Simulation summary

HSE06 run on MnCo₂Ga₃ (P4/mmm), biaxially strained by -3.6% in the (110) plane (remark: doubtful: the cell isn't fully relaxed) finished: V/N = 12.2 Å³ per atom
PBEsol run on Mn₃Pd₅ (Cmmm) finished: electrical resistivity along the a axis at room temperature = 9.2 μΩ cm, resistivity ρb at room temperature = 8.2 μΩ cm, ρ (I ∥ c) at room temperature = 9.6 μΩ cm
r²SCAN with the coupling to phonons run on Ti2V3C4 (C2/m) finished: linear specific heat coefficient at the r2SCAN level = 11.70 mJ/(mol K²)
r²SCAN+rVV10 run on rhombohedral Al₆Ge₅(101̄1) grown on hexagonal ZnO(112̄0) finished: shortest nearest-neighbor distance across the interface = 1.77 Å, interface dipole potential step ΔV = -0.102 eV
PBEsol run on ScIn2Al (P4/mmm) finished: c33 = 123.5 GPa, c44 = 36.83 GPa, free-carrier plasma energy averaged over all directions = 5.846 eV, ħω_p,ab = 5.968 eV, Drude plasma frequency for light polarized along c = 5.596 eV, mean ρ0 × λ over crystal directions = 11.92 10⁻¹⁶ Ω m²
PBEsol run on Hg₂WMoN₄ (P6̄m2) finished: V/N = 12.5 Å³ per atom
r2SCAN run on MoGa₅ (P6₃22) finished: imaginary dielectric function ε2 (interband only) at 3 eV = 32, imaginary dielectric function ε2 (interband only) at 5 eV = 13
HSE06 run on SiB₃ (Imma) finished: calculated Eg^dir = 2.18 eV, crystallographic density Dx = 2.48 g/cm^3, E_hull (compound itself excluded from the hull) = -38 meV atom⁻¹; vs experiment: band gap 2.0 eV (diffuse reflectance), density 2.52 g/cm³ (orthorhombic)
r2SCAN run on YZr₂Cu₄Si₄ (Immm) finished: mean Y Bader volume = 14.7 Å3, mean Zr Bader volume = 14.0 Å3, mean Cu Bader volume = 13.7 Å3, mean Si Bader volume = 18.2 Å3
PBEsol run on Pb₂GaNbO₆ (P4/mmm) (remark: doubtful) finished: electron effective mass m* = 0.41 m0
HSE06 run on 1T-Sc₂CCl₂ finished: calculated Eg^dir = 2.01 eV, calculated band-gap energy (incl. SOC) = 1.62 eV
r2SCAN run on Y₃PdSi₃ (Imm2) finished: density of states at the Fermi level = 0.62 per eV per atom